Simulation summary

Formula; Symmetry; Functional; Remark; Result; experiment
2D heterostructure WTeSe/ZrSeS; -; r2SCAN+rVV10; -; "binding energy 15.45 meV/Å²; spacing 3.395 Å; interface dipole -0.084 eV"; -
PdGeAs4; P21/c; DFT (r2SCAN); -; mean interband ε2 from 800 to 2500 nm 33; -
Mg14ZnNiO16; P4/mmm; r2SCAN+U; -; distance to the next valence band of its spin 0.09 eV; -
CaFe3O5; Cmcm; r2SCAN+U; -; volume 10.7 Å³ per atom; volume 10.62 Å³/atom (diffraction)
S2Sc3Si; Immm; DFT (r2SCAN); -; highest phonon energy 46 meV; -
IrNi8Sc3; R3m; DFT (r2SCAN); -; "electrons per atom (filled shells, Sc 3d) 1.9; band centre from the Fermi level (filled shells, Sc 3d) -2.41 eV; electrons per atom (filled shells, Ni 3d) 8.8; band centre from the Fermi level (filled shells, Ni 3d) -2.06 eV; electrons per atom (filled shells, Ir 5d) 8.1; band centre from the Fermi level (filled shells, Ir 5d) -2.57 eV"; -
Cr2GaKO8; C2/m; r2SCAN with spin–orbit coupling; -; "valence spin splitting 0.00 meV; valence spin splitting coefficient α 0.00 eV Å; conduction spin splitting 0.00 meV; conduction spin splitting coefficient α 0.00 eV Å"; -
HoK2NdTe4; P2/m; r2SCAN+rVV10 shifted to the HSE06 gap; 4f levels left out; "calculated onset above band gap 0.80 eV; onset of direct absorption at 10 per μm 2.82 eV; direct absorption at 589 nm 0.12 per μm; efficiency of an ideal solar cell 0.5 μm thick by direct absorption 9.6 %"; -